DFT results

monoclinic Fe₃Y₂LaSi₆ [C2/m, monoclinic]
functional: GGA-PBEsol
volume: 16.5 Å³ per atom

Cu3(TeO3)Cl3 [P-1]
functional: r²SCAN
bulk modulus: 36 GPa

monoclinic SiO₄S [P2₁/c, monoclinic]
functional: HSE
calculated band gap: 6.76 eV

SrPdGa3 [Cmcm]
functional: r²SCAN
electrons per atom (filled shells, Pd 4d): 9.3
band centre from the Fermi level (filled shells, Pd 4d): -3.33 eV
electrons per atom (filled shells, Ga 4s): 1.2
band centre from the Fermi level (filled shells, Ga 4s): -6.19 eV
electrons per atom (filled shells, Ga 4p): 2.3
band centre from the Fermi level (filled shells, Ga 4p): -2.92 eV

hexagonal MoYB₄ [P6/mmm, hexagonal]
functional: GGA-PBEsol
volume: 9.9 Å³ per atom
observed: MoYB4 (Pbam): volume = 10.51 Å³/atom (diffraction)

monoclinic InNa₃S₃ [C2/c, monoclinic]
functional: r²SCAN
bulk modulus: 28 GPa

trigonal InHgRbF₆ [P312, trigonal], at the lattice parameters of RbHgScF₆
functional: GGA-PBEsol
lowest optical phonon at the zone centre (negative if imaginary): 41.15 cm⁻¹
mean electronic relative permittivity: 2.269
long-wavelength refractive index (mean over directions): 1.506
birefringence (extraordinary less ordinary index): -0.107

tetragonal Ni₂Ca₂GeSi [P4mm, tetragonal]
functional: r²SCAN
mean interband ε2 from 800 to 2500 nm: 17